Simulation summary

[HSE06] Ta2BaSe6 (space group No. 162): calculated E_g (direct) = 1.71 eV, calculated electronic band gap E_g with SOC included = 1.61 eV, calculated direct gap E_g,dir with spin-orbit coupling included = 1.66 eV
[HSE06] NaRbAsS3 (space group No. 12): calculated E_g (direct) = 2.57 eV, calculated electronic band gap E_g with SOC included = 2.51 eV
[HSE06+D3] AlGaSc2O6 (space group No. 160): calculated E_g (direct) = 5.18 eV, theoretical density = 4.48 g/cm^3
[HSE06] cubic cuprous nitride: calculated E_g (direct) = 1.69 eV; vs measured: Cu3N (Pm-3m): smallest direct gap 2.15 eV (film, deposited in pure N2 at 5.0 Pa, Tauc plot)
[HSE06] In2ZnMgF6 (space group No. 225): calculated E_g (direct) = 3.61 eV, calculated electronic band gap E_g with SOC included = 3.59 eV
[HSE06] C13H22O (space group P-1): calculated E_g (direct) = 6.16 eV, calculated electronic band gap E_g with SOC included = 6.16 eV
[HSE06] CrCu2Cl6 (space group No. 2): calculated E_g (direct) = 0.06 eV
[HSE06] OsCs3F7 (space group No. 127): calculated E_g (direct) = 2.25 eV
[HSE06] C12H12O4 (space group No. 12): calculated E_g (direct) = 6.11 eV, calculated electronic band gap E_g with SOC included = 6.03 eV
[HSE06] monticellite (CaMgSiO4) (space group Pnma): calculated E_g (direct) = 6.53 eV
[HSE06] Mg2AgLuS4 (space group No. 65): calculated E_g (direct) = 3.18 eV, calculated electronic band gap E_g with SOC included = 2.51 eV
[HSE06] SnRbH (space group No. 11): calculated E_g (direct) = 1.02 eV
[r²SCAN+rVV10] C8H20ClLiO8 (space group No. 15): calculated E_g (direct) = 6.34 eV
[r²SCAN+rVV10] AlGaCu2Te4 (space group No. 82): calculated E_g (direct) = 1.10 eV, calculated electronic band gap E_g with SOC included = 0.82 eV; vs measured: AlGaCu2Te4 (alloy, I-42d): band gap 1.45 eV (nanostructure), band gap 1.42 eV (nanostructure)
[HSE06] Rh5Ga3O12 (space group No. 1): calculated E_g (direct) = 3.00 eV
[HSE06] V2Fe4CdO12 (space group No. 160): calculated E_g (direct) = 3.22 eV, theoretical density = 4.53 g/cm^3, energy above the convex hull of competing phases = 64 meV per atom
[HSE06] C6H7Br2NO (space group P21/c): calculated E_g (direct) = 5.17 eV, calculated electronic band gap E_g with SOC included = 5.09 eV
[HSE06] Cu2LiSbS4 (space group No. 121): calculated E_g (direct) = 1.25 eV, calculated electronic band gap E_g with SOC included = 1.24 eV, calculated direct gap E_g,dir with spin-orbit coupling included = 1.24 eV
[HSE06] Na2Cl3F6 (space group No. 15): calculated E_g (direct) = 0.36 eV
[r²SCAN] Mg2O2F5 (space group No. 65): calculated E_g (direct) = 1.02 eV
[r²SCAN] AgScS2 (space group R3m): calculated E_g (direct) = 2.28 eV
[r²SCAN+rVV10] LiAgHg2Br6 (space group R-3): calculated E_g (direct) = 1.59 eV, calculated electronic band gap E_g with SOC included = 1.57 eV
[HSE06] RaTl2GeTe4 (space group No. 14): calculated E_g (direct) = 1.71 eV
[HSE06] HoCs3Sb2 (space group No. 72) (remark: 4f levels left out): calculated E_g (direct) = 1.41 eV, calculated electronic band gap E_g with SOC included = 1.38 eV, calculated direct gap E_g,dir with spin-orbit coupling included = 1.38 eV
[HSE06] ZnK2Si4O10 (space group No. 19): calculated E_g (direct) = 6.22 eV, calculated electronic band gap E_g with SOC included = 6.20 eV
[r²SCAN+U] V3FeO8 (space group No. 5): calculated E_g (direct) = 0.64 eV
[HSE06+D3] SnHfS3 (space group No. 62): calculated E_g (direct) = 1.42 eV, calculated electronic band gap E_g with SOC included = 1.41 eV, theoretical density = 5.82 g/cm^3, energy above the convex hull of competing phases = -6 meV per atom; vs measured: density 5.578 g/cm³ (orthorhombic, calculated from X-ray cell)
[HSE06] PuUTl2Br8 (space group No. 10): calculated E_g (direct) = 1.67 eV
[optB86b-vdW] half-Heusler IrTiSb (space group No. 216): calculated E_g (direct) = 1.71 eV; vs measured: smallest direct gap 2.4 eV (powder, diffuse reflectance)
[r²SCAN+rVV10] Sn2Cs3Cl7 (space group No. 139): calculated E_g (direct) = 1.36 eV, calculated electronic band gap E_g with SOC included = 1.15 eV
[HSE06] ZrLi2Br6 (space group No. 162): calculated E_g (direct) = 3.87 eV, calculated electronic band gap E_g with SOC included = 3.63 eV, calculated direct gap E_g,dir with spin-orbit coupling included = 3.70 eV
[GW (G0W0 from r²SCAN)] Rh2O3(III)-type indium sesquioxide: calculated E_g (direct) = 2.87 eV, VBM quasiparticle weight Z = 0.76, quasi-particle pole strength at the conduction band bottom = 0.83, calculated electronic band gap E_g with SOC included = 2.87 eV, calculated direct gap E_g,dir with spin-orbit coupling included = 2.87 eV; vs measured: In2O3 (Ia-3): band gap 2.8 eV (indirect); In2O3 (cubic, Ia-3): band gap 2.8 eV (direct)